First-principles data

Experiment gives SeO2 (P42/mbc) at ambient pressure a volume of 14.58 Å³/atom (139 K, diffraction). Within rev-vdW-DF2, SeO2 (P42/mbc) (at 1.5 GPa) is found to have an atomic volume of 14.0 Å^3/atom.
Within PBEsol, Al₄Bi₄Ga₃In₃P₆ (#8) is found to have an atomic volume of 26.0 Å^3/atom.
Conduction electrons in AuGeInS₃ (#63) was studied in r2SCAN with spin–orbit coupling (remark: The undoped crystal's own electrons and holes change the coefficient by 10 μV/K or more up to 10¹⁸ per cm³ at 900 K, and the second set's often at heavier doping and lower temperature too. Those values hang on the gap, and on giving electrons and holes the same relaxation time. r2SCAN usually makes a gap too narrow. HSE06 gives these bands a gap of 1.23 eV), where its Seebeck coefficient S at T = 300 K and doping concentration 1e+18 cm⁻³ equals -361 μV K⁻¹, its Seebeck coefficient S at T = 300 K and doping concentration 1e+19 cm⁻³ equals -187 μV K⁻¹, its Seebeck coefficient S at T = 300 K and doping concentration 1e+20 cm⁻³ equals -85 μV K⁻¹ and its Seebeck coefficient S at T = 300 K and doping concentration 1e+21 cm⁻³ equals -52 μV K⁻¹.
BaIO₆RbSr (#146) was studied in HSE06, where its theoretical E_gap equals 4.02 eV.
SrInBi4 (Cmcm) was studied in r2SCAN+rVV10, where its plasma energy ħω_p equals 4.39 eV, its RMS Fermi velocity equals 6.20 ×10⁵ m/s, its figure of merit ρ_0λ equals 18.0 ×10⁻¹⁶ Ω m², its minimum plasma frequency equals 3.82 eV, its maximum plasma frequency equals 4.66 eV and its resistivity–mean free path product along the best axis equals 15.7 ×10⁻¹⁶ Ω m².
Within r²SCAN, Au₇Pd₃ (#12) is found to have a ΔH_f of -0.10 eV/atom.
Within r2SCAN with HSE06 band edges, Mg on Sc's site in SrSc2F8 (C2/m) is found to have a spectral width of the emission at T = 300 K (e⁻ capture, initial q = 0) of 0.93 eV.
a cubic AlP (110)/rhombohedral AgInO₂ (011̄2) stack was studied in r2SCAN+rVV10, where its interface separation energy equals 1.49 J m-2, its shortest distance across the interface equals 1.77 angstrom and its dipole-induced potential shift at the interface equals 0.87 eV.
CoMo₃Rh₂ (#187) (at a pressure of 8 GPa) was studied in r²SCAN, where its lowest zone-center optical phonon frequency (negative if imaginary) equals 70.46 cm-1.
Co₃Ga (#71) was studied in r²SCAN, where its CIELAB lightness L* equals 78, its colour parameter a* equals 3, its b* value equals 7 and its chroma C* equals 7.
Conduction electrons in stillwellite-type BBaO₅P was studied in r2SCAN with spin–orbit coupling, where its Seebeck coefficient S at T = 900 K and doping concentration 1e+18 cm⁻³ equals -545 μV K⁻¹, its Seebeck coefficient S at T = 900 K and doping concentration 1e+19 cm⁻³ equals -348 μV K⁻¹ and its Seebeck coefficient S at T = 900 K and doping concentration 1e+20 cm⁻³ equals -163 μV K⁻¹.
As₂CaCu₆ (#123) was studied in r²SCAN, where its hyperbolic spectral bandwidth Δ(ħω) equals 0.00 eV and its mean imaginary part of the interband dielectric function from 800 to 2500 nm equals 26.
Sc2C (Fd-3m) was studied in r²SCAN, where its electronic density of states near the Fermi level (within about 0.4 eV) equals 0.641 states/eV per atom.
Co₂Ge₆Ir₃RhSr₃ (#22) was studied in MACE-MPA-0 (machine-learned potential), where its ΔH_f equals -0.61 eV/atom.
O₈PuS₂ (#146) was studied in r2SCAN+U, where its n(Pu 6d) per atom summed over filled states equals 1.3, its centroid of the occupied Pu 6d PDOS (E_VBM = 0) equals -4.52 eV, its n(Pu 5f) per atom summed over filled states equals 4.7, its centroid of the occupied Pu 5f PDOS (E_VBM = 0) equals -1.47 eV, its n(S 3p) per atom summed over filled states equals 1.2 and its centroid of the occupied S 3p PDOS (E_VBM = 0) equals -6.00 eV.
Within revPBE+D3, h-LuMnO₃ (#185) is found to have an orientation-averaged shear modulus G of 72.2 GPa, an aggregate Young's modulus of 188 GPa, an orientation-averaged Poisson's ratio of 0.304, a C11 of 216 GPa, a C12 of 112 GPa and a C13 of 120 GPa.
LaO₁₂Pd₃Rh₄ (#204) was studied in r²SCAN, where its mean atoms-in-molecules (AIM) basin volume for La equals 15.8 Å³, its mean atoms-in-molecules (AIM) basin volume for Pd equals 13.7 Å³, its mean atoms-in-molecules (AIM) basin volume for Rh equals 10.9 Å³ and its mean atoms-in-molecules (AIM) basin volume for O equals 9.7 Å³.
Ga₂PdY (#63) was studied in r²SCAN, where its electron–phonon mass-enhancement parameter λ equals 0.37, its relative contribution of the three lowest phonon branches to λ equals 26 %, its superconducting T_c equals 0.13 K, its superconducting critical temperature T_c (anisotropic calculation) equals 0.15 K, its critical temperature T_c estimated with McMillan's equation equals 0.14 K and its T_c^AD equals 0.15 K.
Within r²SCAN, the (210) surface plane of Li₂MgSi (#215) is found to have a surface energy of 0.89 J m-2.
Within optB88-vdW, Co2Cd2Ge (P-3m1) is found to have a theoretical E_gap of 0.00 eV.
Cl₄Cs₂GeI₂ (#139) was studied in r2SCAN+rVV10, where its centroid of the occupied I 5p PDOS (E_VBM = 0) equals -0.97 eV, its n(Cl 3p) per atom summed over filled states equals 5.5 and its centroid of the occupied Cl 3p PDOS (E_VBM = 0) equals -2.41 eV.
Within PBEsol+U, ClNU (#129) (remark: doubtful) is found to have an electronic density of states near the Fermi level (within about 0.4 eV) of 0.037 states/eV per atom and a near-E_F spin polarization of 97.32 %.
Within r²SCAN, Dy₄Ga₃InO₁₂ (#206) (remark: 4f levels left out) is found to have a theoretical E_gap of 3.68 eV.
Within r2SCAN+rVV10 shifted to the HSE06 gap, Br₂ClKMg (#11) is found to have a refractive index at 589 nm for light polarized at 4° to a of 1.73, a n(589 nm) nearly ⊥ ab of 1.75 and a n_b(589 nm) of 1.76.